HSE06 gives Sc3Au2Ga (P4/mmm) a computed band gap of 0.0 eV.

r2SCAN gives ScHfS₃ (P6̄c2) a computed band gap of 0.0 eV.

r2SCAN gives ZrNiAsH (P6̄m2) a computed band gap of 0.0 eV.

PBEsol predicts that Ba₂ZnS₃ (Pnma) (+0.8% biaxial strain parallel to (001)) has a computed band gap of 1.8 eV. As measured, unstrained Ba2ZnS3 (Pnma) has a band gap of 3.18 eV (powder, optical absorption spectrum).

DD-RSH-CAM gives La₄Ti₃O₁₂ (R3̄) (+1.5% biaxial strain parallel to (0001)) a computed band gap of 5.5 eV. As measured, unstrained La4Ti3O12 (R-3) has a band gap of 3.95 eV (powder, diffuse reflectance onset).

r²SCANh gives sulvanite Cu3NbS4 (P-43m) (on the r2SCAN structure) a computed band gap of 2.5 eV.

HSE06 gives RbSiSe3 (P-1) a computed band gap of 2.4 eV.

GW (G₀W₀@r²SCAN) predicts that ZrSn₂S₃Se₃ (P3m1) has a computed band gap of 1.4 eV.